Calculated properties

Compound; Symmetry; Case; Theory; Remark; Result; measured
stibnite S3Sb2; -; substitutional fluorine on the sulfur site, Wyckoff position 4c at (0.38, 0.25, 0.56), growth conditions giving the defect its lowest formation energy; r²SCAN+rVV10 with HSE06 band edges; further charges may be stable; "formation energy at the VBM for charge state +1 -0.56 eV; formation energy at the VBM for charge state 0 0.84 eV; formation energy at the VBM for charge state -1 2.10 eV"; -
Al2N4SiZn; Pmc21; -; DFT (r2SCAN); -; "density 4.09 g cm⁻³; energy relative to the most stable decomposition products 7 meV/atom; cohesive energy per atom 5.36 eV per atom"; -
BiCsF6; R-3; substitutional zirconium on the bismuth site; r²SCAN with HSE06 band edges; -; "no. of unpaired e⁻ (charge +1) 0.00; no. of unpaired e⁻ (charge 0) 1; no. of unpaired e⁻ (charge -1) 0.00"; -
Br2ClCs4H; P2/m; -; r²SCAN+rVV10; -; "NN Cs–H separation 3.32 Å; NN Cs–Cl separation 3.43 Å; NN Cs–Br separation 3.54 Å"; -
CuI3; P-1; -; r²SCAN+rVV10; -; NN Cu–I separation 2.60 Å; -
film of K3Sb(10-10) [P63/mmc] on CuGaSe2(101) [I-42d]; -; -; r²SCAN+rVV10; -; "interface separation energy 0.677 J/m2; closest atomic contact across the interface 2.60 Å; interfacial dipole -2.06 eV"; -
K3NaO6Pu2; C2/m; -; DFT (r2SCAN); -; "hole effective density of states (Nv) at 300 K 1e+20 cm⁻³; energy offset ΔE to the next same-spin valence band 0.24 eV; E_VBM − E_VBM(opposite spin) 2.31 eV"; -
Cl2N2O4PdRb2; Cmce; electrons in the conduction band; r²SCAN + spin-orbit coupling; -; "S (300 K, doping 1e+18 cm⁻³) -712 μV K⁻¹; S (300 K, doping 1e+19 cm⁻³) -514 μV K⁻¹; S (300 K, doping 1e+20 cm⁻³) -316 μV K⁻¹; S (300 K, doping 1e+21 cm⁻³) -125 μV K⁻¹"; -
Al3CuY; I4mm; -; DFT (r2SCAN); -; "Vzz(Y) 4.19 ×10²¹ V/m²; asymmetry parameter of the electric field gradient at Y 0.00; Vzz(Cu) 0.62 ×10²¹ V/m²; asymmetry parameter of the electric field gradient at Cu 0.00; Cu NQCC (absolute value) 3.29 MHz; highest ν_NQR(Cu) 1.65 MHz"; -
Ga0.875In0.125As/Al0.875Ga0.125As0.6875P0.3125, pseudomorphic on Ga0.875In0.125As(001); -; -; HSE06 + spin-orbit coupling; -; "Ec(Al0.875Ga0.125As0.6875P0.3125) - Ec(In0.125Ga0.875As) 0.222 eV; Ev(In0.125Ga0.875As) - Ev(Al0.875Ga0.125As0.6875P0.3125) 0.560 eV; computed band gap Eg of Ga0.875In0.125As 1.05 eV; computed band gap Eg of Al0.875Ga0.125As0.6875P0.3125 1.83 eV"; -
Pd7Sn; Fm-3m; -; SOGGA; -; lowest zone-center optical phonon frequency (negative if imaginary) 84.60 cm-1; -
AgCl8K2Np; P2/m; -; r²SCAN+U; -; net spin moment 0.17 μB per atom; -
F2Mg; Pbcn; substitutional sulfur on the fluorine site, at the allowed chemical potentials that minimize its formation energy; r²SCAN with HSE06 band edges; further charges may be stable; "formation energy at the VBM for charge state +3 -5.31 eV; formation energy at the VBM for charge state +2 -2.73 eV; formation energy at the VBM for charge state +1 -0.51 eV; formation energy at the VBM for charge state 0 3.13 eV; formation energy at the VBM for charge state -1 8.87 eV"; -
film of Mn2Au(001) [I4/mmm] on CoAl(110) [Pm-3m]; -; -; r²SCAN+rVV10; -; "interface separation energy 3.43 J/m2; closest atomic contact across the interface 2.26 Å"; -
MgSnN2; Pna21; (210) surface; r²SCAN+rVV10; may be polar; γ_surf 2.06 J/m2; -
Co4Ir2MoW; Amm2; periodic 1/1 multilayer; MACE-MPA-0 (machine-learned potential); -; bulk modulus B 287 GPa; -
Pd6Pt5Cu; Cmmm; -; DFT (r2SCAN); -; "mean Bader atomic volume of palladium 14.1 Å^3; mean Bader atomic volume of platinum 16.4 Å^3; mean Bader atomic volume of copper 10.7 Å^3"; -
anhydrite II (CaO4S); -; -; DFT (PBEsol); -; "lowest zone-center optical phonon frequency (negative if imaginary) 59.88 cm-1; mean κ_lat (T = 300 K) 4.907 W/mK; average κL at 300 K (isotopically pure) 4.949 W/mK"; thermal conductivity = 5.23 W/(m K) (polycrystal, 98.9% dense, 302 K, steady-state measurement on a machined disk)
Ge2N3Na; Cmc21; -; DFT (r2SCAN); -; "one-dimensional rms displacement of Na atoms at 298 K 0.099 Å; one-dimensional rms displacement of Ge atoms at 298 K 0.056 Å; one-dimensional rms displacement of N atoms at 298 K 0.074 Å"; -
Ba2Bi2O13Si4; C2/c; -; DFT (r2SCAN); -; "mean Bader charge on barium atoms 1.67 e; mean Bader charge on bismuth atoms 2.03 e; mean Bader charge on silicon atoms 3.31 e; mean Bader charge on oxygen atoms -1.59 e"; -
monazite-type O4SeSr; -; substitutional lithium on the strontium site, Δμ from equilibrium with the host's decomposition products; r²SCAN with HSE06 band edges; -; formation energy (EF = Eg/2) 1.29 eV; -
B2Ba2MgS6; C2/m; -; DFT (r2SCAN); -; "large-polaron binding energy for holes 103 meV; electron Fröhlich polaron binding energy 80 meV"; -
Al2Co2Mn2NiRh; P-4m2; -; DFT (r2SCAN); -; "NN Mn–Co separation 2.48 Å; NN Mn–Ni separation 2.48 Å; NN Co–Al separation 2.50 Å; NN Rh–Al separation 2.52 Å"; -
LaNiPdSbSn; P4/nmm; 121Sb Mössbauer effect; DFT (r2SCAN); -; "δIS (Sb, rel. to InSb) 1.83 mm/s; quadrupole coupling eQV_zz at the Sb site -1.08 mm/s; Vzz(Sb) 2.46 ×10²¹ V/m²; asymmetry parameter of the electric field gradient at Sb 0.00"; -